Calculated properties

We ran r²SCAN+D4 on BiSbBr2 [C2/m] and found that its volume is 34.7 Å³/atom. When alpha′-Ag3In [Pm-3m] is calculated with PBE, the volume is 19.0 Å³/atom. Measurements on it find a volume of 17.79 Å³/atom (diffraction).